Measured properties

[lab-measured] Cs2Pt (P63/mmc, 6 atoms per cell, single crystal, 293 K, single-crystal X-ray diffraction): unit cell volume = 264.2 Å³
[lab-measured] V3Rh (A15, Pm-3n, Z = 2, quenched from 1200 C, X-ray diffraction): unit cell volume = 108.3 Å³
[lab-measured] RbVP2O7 (P21/c, 44 atoms per cell, diffraction): unit cell volume = 598.9 Å³
[lab-measured] ErRe2 (MgZn2 type (C14), P63/mmc, Z = 4): unit cell volume = 218.1 Å³
[lab-measured] Li2TeO4 (tetragonal, distorted inverse spinel, P4122, 28 atoms per cell, X-ray diffraction): unit cell volume = 302.9 Å³
[lab-measured] KH3C2S3 (P21/c, Z = 4, 200 K, diffraction): unit cell volume = 647.4 Å³
[lab-measured] KAuSe2 (P4/mbm, 8 atoms per cell, diffraction): unit cell volume = 217.2 Å³
[lab-measured] Ba5Nb4O15 (P-3m1, 24 atoms per cell, 293 K, powder X-ray diffraction): unit cell volume = 342.8 Å³
[lab-measured] BaGa2 (P6/mmm, 3 atoms per cell, Guinier powder XRD): unit cell volume = 86.46 Å³
[lab-measured] C10H9N3O2 (P-1, 48 atoms per cell, 296 K, diffraction): unit cell volume = 478.5 Å³
[lab-measured] NaCl (Fm-3m, 8 atoms per cell, single crystal, from 2d spacing of (200) planes): unit cell volume = 179.5 Å³
[lab-measured] Na3Nb34Al2O64 (R-3, hexagonal axes, Z = 3, diffraction): unit cell volume = 3765 Å³
[lab-measured] CuH8C6IN2 (P21/c, Z = 4, 298 K, diffraction): unit cell volume = 830.5 Å³
[lab-measured] UGeSe (UGeTe type, I4/mmm, Z = 4, X-ray powder diffraction): unit cell volume = 262.4 Å³
[lab-measured] LaCo13 (Fm-3c, Z = 8, diffraction): unit cell volume = 1454 Å³
[lab-measured] BaZnAs2O7 (P21/c, 44 atoms per cell, 293 K, diffraction): unit cell volume = 641.1 Å³
[lab-measured] ZnIn2Te4 (defect chalcopyrite, I-4, Z = 2, 298 K): unit cell volume = 458.7 Å³
[lab-measured] BiBr3 (C2/m, Z = 4, diffraction): unit cell volume = 581.9 Å³
[lab-measured] Li (bcc, Im-3m, 2 atoms per cell): unit cell volume = 42.14 Å³
[lab-measured] AgH6C4N3 (I-42d, 112 atoms per cell, 291 K, diffraction): unit cell volume = 1160 Å³
[lab-measured] Ba2Co2Fe12O22 (Y-type, R-3m, hexagonal axes, Z = 3): unit cell volume = 1302 Å³
[lab-measured] ThNi5 (Zn5Ca type, P6/mmm, 6 atoms per cell): unit cell volume = 83.64 Å³
[lab-measured] ZrO2 (tetragonal, P42/nmc, 6 atoms per cell, phase stable at 1170-2370 C): unit cell volume = 70.63 Å³
[lab-measured] NaYbO2 (R-3m, hexagonal axes, 12 atoms per cell, 10 K, synchrotron powder X-ray diffraction): unit cell volume = 159.5 Å³